DFT results

formula & space group & system & experiment & functional & remark & result \\
\hline
ZrNbMo2 & Fm-3m & - & - & PBE & doubtful & DOS near E$_F$ (about ±0.2 eV) 1.052 states/eV per atom \\
RbKSiF6 & P63mc & - & - & r²SCAN & - & ε$_{elec}$ from r2SCAN 1.93 \\
Ca2CSb & I4/mmm & - & - & r²SCAN & - & net spin moment 0.00 Bohr magnetons per atom \\
D022 TiAl$_3$ & I4/mmm, #139 & under biaxial strain of +1.5% in the (001) plane & TiAl3 (I4/mmm): resistivity 20 μΩ cm (film, approximate value) & r²SCAN & - & min. optical phonon freq. at Γ (imag. as negative) 201.1 cm^-1; phonon-limited in-plane resistivity ρ$_{ab}$ at 300 K 11.15 micro-ohm cm; c-axis electron-phonon resistivity at 300 K 11.63 micro-ohm cm; EPC constant λ 0.188; electronic mean free path at T = 300 K 13.66 nm \\
HfCoH6 & C2/c & - & - & r²SCAN & - & maximum local magnetic moment 0.65 Bohr magnetons; magnetic polarization J 0.22 T; abs(P(E$_F$)) 98 %; energy of the lowest non-ferromagnetic order relative to the ferromagnetic state 16 meV per magnetic atom \\
CdI2-type MgBr$_2$ & P$\bar{3}$m1, #164 & ultrathin sheet, 1-layer-thick film & - & PBE+D3(BJ) & - & cleavage energy 0.21 J m⁻² \\
rocksalt RbH & Fm$\bar{3}$m, #225 & - & volume 27.50 Å³/atom (diffraction) & PBEsol & - & average volume per atom 26.0 A^3/atom \\
MgHfF$_6$ & Fm$\bar{3}$m, #225 & - & - & PBE0 & - & theoretical band gap E$_g$ 10.48 eV \\
rutile NiF$_2$ & - & - & ordered moment 2 μB (tetragonal, for Ni, 23 K) & PBE+U & - & max. atomic spin moment m$_s$ 1.793 Bohr magnetons \\
wurtzite GaN & P63mc & -1.5% biaxial strain in the (0001) plane & unstrained GaN (P63mc): highest zone-centre phonon 692 cm⁻¹ (300 K, inelastic x-ray scattering) & PBEsol & without LO-TO splitting & maximum zone-center phonon frequency (no LO-TO splitting) 691 cm^-1 \\
SrBeAsH & P3m1, #156 & - & - & r²SCAN & - & average volume per atom 16.3 A^3/atom \\
NaGaC & P4/nmm & - & - & r²SCAN & - & net spin moment 0.00 Bohr magnetons per atom \\
YHSe & P$\bar{6}$m2, #187 & - & - & r²SCAN & - & theoretical lowest direct bandgap 2.35 eV \\
Rb$_2$MnPdCl$_6$ & P4/mmm, #123 & transition: Néel & - & PBE force theorem & - & force-theorem Weiss temperature -125 K; magnon bandwidth W (force theorem) 410 meV; spin-wave velocity c from force-theorem calculations 31.4 km/s \\
In2SiF6 & Fm-3m & - & - & r²SCAN & - & ΔH$_f$ -2.73 eV per atom \\
K$_2$Au$_3$Tl & P6$_3$/mmc, #194 & - & - & r²SCAN & - & net spin moment 0.00 Bohr magnetons per atom \\
La3Mg3Ni2Ag & P-62m & (11-20) surface, another cut, no spin & - & r²SCAN & - & γ$_{surf}$ 0.91 J m⁻² \\
CsCrCl$_3$ & Pm$\bar{3}$m, #221 & - & - & r2SCAN+rVV10 & - & crystallographic density D$_x$ 3.86 g cm⁻³; E$_{coh}$ per atom 3.58 eV per atom; total density of states (TDOS) at E$_F$ 0.179 per eV per atom \\
VO$_2$(B) & C2/m, #12 & - & - & PBE & - & net spin moment 0.33 Bohr magnetons per atom \\
Lu(IO$_3$)(OH)$_2$ & P1, #1 & - & - & r2SCAN, static, by perturbation theory & - & static powder d$_{eff}$ 4.61 pm/V; maximum static SHG coefficient for parallel polarizations 9.05 pm/V \\
LiMgSCl & P4/mmm, #123 & - & - & r²SCAN & - & crystallographic density D$_x$ 2.38 g cm⁻³; energy relative to the most stable decomposition products 55 meV atom⁻¹ \\
RaCuTeF & P4/nmm, #129 & - & - & PBEsol & - & crystallographic density D$_x$ 7.75 g cm⁻³ \\
NaMn$_4$O$_8$ & I4/m, #87 & - & - & r²SCAN & the magnetic order is undecided & maximum local magnetic moment 2.85 Bohr magnetons; magnetic polarization J 0.09 T; abs(P(E$_F$)) 100 %; energy of the lowest non-ferromagnetic order relative to the ferromagnetic state -16 meV per magnetic atom \\
Lu$_2$B$_4$O$_9$ & P$\bar{1}$, #2 & - & - & HSE06 & - & theoretical lowest direct bandgap 7.78 eV; crystallographic density D$_x$ 6.65 g cm⁻³; energy relative to the most stable decomposition products 24 meV atom⁻¹ \\